Calculated properties

Within HSE06@PBE, Cs2AgAuBr2Cl4 (Fmmm) is found to have a calculated E_g of 1.37 eV.
Within r²SCAN+U, Cs2MoF7 (C2/c) is found to have a calculated E_g of 1.83 eV.
CsRb2IrH6 (Fm-3m) was studied in hybrid DFT (HSE06), where its calculated E_g equals 4.61 eV.
Within r²SCAN+rVV10, half-Heusler HfIrSb (F-43m, No. 216) is found to have a calculated E_g of 1.40 eV.
monoclinic Pb2HgSn3Se6 (C2/m, No. 12) (-3% axial strain in the [010] direction) was studied in revTPSS (remark: doubtful: the gap is so narrow that the bands may be crossed or inverted), where its calculated E_g equals 0.02 eV.
Within DD-RSH-CAM, BaLa2ZrO6 (R3) is found to have a calculated E_g of 6.69 eV.
Within DFT (r2SCAN), monoclinic Mn2Pd4Au3 (C2/m, No. 12) is found to have a calculated E_g of 0.00 eV.
Within PBE0, monoclinic Ba2La2O5 (P2_1/c, No. 14) (-0.75% equibiaxial strain in (001)) (remark: doubtful: the step to a band edge, which was taken from another method's bands, may not hold here) is found to have a calculated E_g of 6.04 eV.
cubic Ca6SnO8 (Fm-3m, No. 225) was studied in DFT (PBEsol), where its calculated E_g equals 3.29 eV.
Within hybrid DFT (HSE06), orthorhombic CrSn2Se4 (Pbam, No. 55) is found to have a calculated E_g of 0.00 eV.
Within DFT (r2SCAN), cubic Zr3Ga (Pm-3m, No. 221) is found to have a calculated E_g of 0.00 eV.
Within hybrid DFT (HSE06), triclinic C10H4O4Pb (P-1, No. 2) is found to have a calculated E_g of 3.82 eV.
Within DFT-LDA, trigonal ordered Sc0.25In0.25Al0.5N (P3m1, No. 156) (-2% axial strain in the [0001] direction) is found to have a calculated E_g of 1.86 eV.
Within DFT (r2SCAN), ZnCd5O6 (P31m) is found to have a calculated E_g of 0.23 eV. In experiments on ZnCd5O6 (alloy, Fm-3m), the band gap is 1.09 eV (film, ARPES).
trigonal GaGeSe (P3m1, No. 156) was studied in HSE06 with spin-orbit coupling, where its calculated E_g equals 0.99 eV.
Within hybrid DFT (HSE06), a (100) surface slab of La3B2N4 (roughly 7 angstroms thick) is found to have a calculated E_g of 0.00 eV.